Formula, Symmetry, Functional, Result, experiment
YCuSnS3, P21/m, HSE, calculated direct band gap 2.29 eV; calculated band gap including spin-orbit coupling 2.05 eV; calculated Eg^dir (with SOC) 2.27 eV, -
BiP, #12, r2SCAN+rVV10, unscreened plasma energy of the conduction electrons 5.76 eV; smallest principal Drude plasma energy ħω_p 1.28 eV; energy of the lowest-lying plasmon 15.18 eV; Q_LSP (−ε′/ε″) at 633 nm 0.34; solar absorptance αs (opaque) 36 %, -
Sc4HfCo5, #123, r²SCAN, average interband contribution to Im(ε) in the 800–2500 nm range 16, -
TaMoN, P4/nmm, r²SCAN, mean atomic volume 12.3 A^3/atom, volume = 12.34 Å³/atom (diffraction)